Simulation summary

DFT (r2SCAN) run on ZnGeN2 (I-42d), +0.5% biaxial strain in the (001) plane finished: computed E_g (direct) = 1.983 eV [lab value: unstrained ZnGeN2 (orthorhombic, Pna21): band gap 3.3 eV (direct)]
r²SCAN+rVV10 run on orthorhombic-I ZrO2, +4.5% shear strain between [010] and [001] finished: computed E_g (direct) = 4.343 eV [lab value: unstrained ZrO2 (monoclinic, P21/c): smallest direct gap 5.3 eV (electron energy loss spectroscopy)]
PBEsol0 run on Ag2HgSnSTe3 (Cm), +1.6% biaxial strain in the (010) plane, other dimensions held finished: computed E_g (direct) = 0.906 eV
DFT (PBEsol) run on (001)-oriented Cl4 Sr1 Zn1 surface (I41/a), 3.6 Å film finished: computed E_g (direct) = 4.745 eV